Li2O2 in P-62m / DFT-HSE06 / calculated energy band gap 4.2 eV [expt.: Li2O2 (P63/mmc): optical gap = 3.0 eV (powder, 295 K, UV/Vis diffuse reflectance)]
Zn6Cu8Mn in R-3 / DFT-r2SCAN / Mn 3d partial density of states at the Fermi level per eV per Mn atom 0.47 / Cu 3d partial density of states at the Fermi level per eV per Cu atom 0.092 / Zn 3d partial density of states at the Fermi level per eV per Zn atom 0.006
AsSe2 in C2/m / HSE06 + spin-orbit coupling / intrinsic S at 600 K 45 uV/K / intrinsic S at 900 K 36 uV/K
YMg5 in P4/mmm / DFT-r2SCAN / E_form -0.1 eV/atom
TiZrSe2Te2 in P-3m1 / rev-vdW-DF2 / E_form -1.0 eV/atom
Al7InN8 in Cm, point defect C_N, 2a (0.28, 0, 0.67) / r²SCAN with HSE06 band edges / N_unpaired (q = +3) 0.00 / N_unpaired (q = +1) 2 / N_unpaired (q = 0) 1 / N_unpaired (q = -1) 0.00
C12H12Br2CdN2O2 in P-1, electrons / HSE06 + spin-orbit coupling / (PF/τ)_max (300 K) 5.8 ×10¹⁰ W/(m K² s) / (PF/τ)_max (600 K) 9.0 ×10¹⁰ W/(m K² s) / (PF/τ)_max (900 K) 10 ×10¹⁰ W/(m K² s)
SnMoNb6 in Pm-3 / DFT-r2SCAN / volume-specific absorption cross-section σ_abs/V of a small sphere in H₂O (400–700 nm) 12 μm²/μm³ / volume-specific absorption cross-section σ_abs/V of a small sphere in H₂O (700–1350 nm) 2.8 μm²/μm³
RhIn2S4 in Imma / DFT-r2SCAN / average volume per atom 21 Å³/atom
LaCr2P2 in I4/mmm / DFT-r2SCAN / worst-axis resistivity scaling figure of merit ρ0 × λ 67.8 ×10⁻¹⁶ Ω m²
Ir2BaSi2 in P21/c, dilute Zn solute / DFT-r2SCAN (remark: it replaces Si; with a chemical potential of -1.85 eV for the replaced atom) / enthalpy of dissolution of the solute from its elemental form -0.20 eV
Bi2SrBa2 in P-3m1, evaluated at temperature T = 600 K / r²SCAN+rVV10 / 100 × F_cubic/F_harmonic at classical thermal displacements 29 / percentage share of four-phonon interactions in the scattering of heat-conducting phonons 17 / coherence contribution to lattice thermal conductivity in percent 20
TiBeRbTe3 in P21/m / r²SCAN+rVV10 / volume magnetization μ0M 0.064 T / spin polarisation P(EF) 100 %
Rh2TiHf in P4/mmm / DFT-r2SCAN / shear modulus G 53.0 GPa / Young's modulus E 146 GPa / Poisson ratio (ν) 0.38 / ρ 11.3 g cm⁻³ / B 198 GPa / A^U 0.50
InGa2Al3As4Sb2 in Cm, +3% uniaxial strain along [100], other dimensions held / TASK / calculated minimum direct band gap 0.903 eV
AgHg2O2(NO3) in Pnma / r²SCAN+rVV10 / electron effective mass 0.62 m_e
Au2Ag2Br3Cl5 in P1 / HSE06+D3(BJ) / electron effective mass 0.93 m_e
GaAl3NPAs2 in Cm / PET-OMAD-S+D3(BJ) (machine-learned potential) / average volume per atom 18 Å³/atom
ZnSiSb2 in I-42d, under biaxial strain of +0.5% in the (100) plane / SevenNet-0+D3(BJ) (machine-learned potential) / lowest optical phonon frequency at Γ (imaginary shown as negative) 36.65 1/cm
Mg2SnSe4 in Pnma, (100) surface, ending in Mg over 2 Se / r²SCAN+rVV10 / specific surface energy 0.5 J/m²
AlAuBr5 in C2/c / r²SCAN+rVV10 / number of electrons in occupied 5d states per Au atom 9.4 / EF-referenced center of mass of the occupied Au 5d partial DOS -3.74 eV / number of electrons in occupied 3p states per Al atom 1.5 / number of electrons in occupied 4p states per Br atom 5.3 / EF-referenced center of mass of the occupied Br 4p partial DOS -2.67 eV
NiMnSi2 in P21/m / the RPA on formation and cohesion (on r²SCAN's orbitals) (remark: from α-Mn) / formation energy E_f at the RPA level -0.262 eV/atom
SrCuN in P42/mmc / derived from VASP (r²SCAN) and from the RPA on formation and cohesion (on r²SCAN's orbitals) / ΔEf(RPA) − ΔEf(DFT) 0.05 eV/atom
C4H8Br4STe in P-1 / r²SCAN+rVV10 / m* of holes at 10° from the c-axis 0.90 m_e / hole effective mass mh* at 14° from [100] 2.1 m_e / hole effective mass mh* at 6° from the b* axis 7.6 m_e
NdB3O6 in Pbcn / DFT-r2SCAN / average volume per atom 12 Å³/atom [expt.: NdB3O6 (C2/c): volume = 10.36 Å³/atom (diffraction)]
AlAuTa in P4/nmm / DFT-r2SCAN / absolute value of eQV_zz/h at the aluminum nucleus 3.49 MHz / highest-frequency Al NQR line 1.05 MHz
NiPtO3 in R-3 / r²SCAN+U / net magnetic moment μ 0.0 μ_B/atom
BiSbTe in Pnma, electrons / r²SCAN + spin-orbit coupling (remark: The undoped crystal's own electrons and holes change the coefficient by 10 μV/K or more up to 10²⁰ per cm³ at 300 K, up to 10²⁰ at 600 K and up to 10²⁰ at 900 K, and the second set's often at heavier doping and lower temperature too. Those values hang on the overlap, and on giving electrons and holes the same relaxation time. r2SCAN can close a real gap. HSE06 gives these bands no gap) / (PF/τ)_max (300 K) 11 ×10¹⁰ W/(m K² s) / (PF/τ)_max (600 K) 35 ×10¹⁰ W/(m K² s) / (PF/τ)_max (900 K) 56 ×10¹⁰ W/(m K² s)
GaLiK2As2 in Cmce, (110) surface plane, thickness t = 4.8 Å / DFT-HSE06 / calculated energy band gap 1.5 eV
InCo6Sc12 in Im-3 / DFT-r2SCAN / elastic constant C11 128 GPa / elastic constant C12 48.0 GPa / elastic constant C44 42.5 GPa
IrSr4Ba in C2/m / DFT-r2SCAN / worst-axis resistivity scaling figure of merit ρ0 × λ 73.5 ×10⁻¹⁶ Ω m² / spin polarization of the current -12 %
IrRuYSi2 in I-4m2 / DFT-r2SCAN / electric field gradient (EFG) Vzz at yttrium nuclei -6.41 ×10²¹ V/m² / quadrupole asymmetry parameter for yttrium 0.00 / quadrupole asymmetry parameter for ruthenium 0.00